First-principles data

LDA run on eta-Ti4Ni2O finished: lattice constant a = 11.066 Å [expt.: a = 11.3 Å (E9_3)]
BEEF-vdW run on lanthanum copper oxysulfide in P4/nmm finished: lattice constant a = 4.023 Å, lattice constant c = 8.599 Å [expt.: a = 3.996, c = 8.517 Å (powder, X-ray diffraction)]
HSE run on barium metaniobate in Pbam, Ru_{Nb}, 1 out of 8 finished: lattice constant a = 6.082 Å, lattice constant b = 10.45 Å, lattice constant c = 3.876 Å, mean distance from the doped site to its 6 nearest neighbours = 1.948 Å, change in volume per atom = -0.894 %
LAK run on In4(P2S6)3 in P21/c finished: lattice constant a = 7.021 Å, lattice constant b = 10.692 Å, lattice constant c = 18.567 Å, cell angle β = 107.50 degrees
r²SCAN run on TiNbCu4Al2 in P4/mmm, biaxially strained by -1% in the (001) plane finished: lattice constant a = 2.814 Å, lattice constant c = 27.46 Å, density = 6.856 g/cm³, mean distance to the nearest neighbour = 2.577 Å, shortest distance from Ti to its first shell of neighbours = 2.706 Å, longest distance from Ti to its first shell of neighbours = 2.814 Å
r²SCAN run on La2Mn3RhP4 in P-4m2, Cu_{Mn} (site 3 of 3), 1 out of 9 (remark: doubtful: the cells may be in different spin or electronic states, so their differences needn't come from the stated change) finished: lattice constant a = 3.946 Å, lattice constant c = 11.52 Å, mean distance from the doped site to its 4 nearest neighbours = 2.345 Å, change in volume per atom = 8.316 %
r²SCAN run on CoAl6Ge2 in P-62m finished: lattice constant a = 6.612 Å, lattice constant c = 3.744 Å, density = 4.288 g/cm³, mean distance to the nearest neighbour = 2.465 Å, shortest distance between two atoms = 2.422 Å
GGA-PBEsol run on MnWB4 in Immm finished: lattice constant a = 2.989 Å, lattice constant b = 5.263 Å, lattice constant c = 6.297 Å, density = 9.456 g/cm³, mean distance to the nearest neighbour = 1.933 Å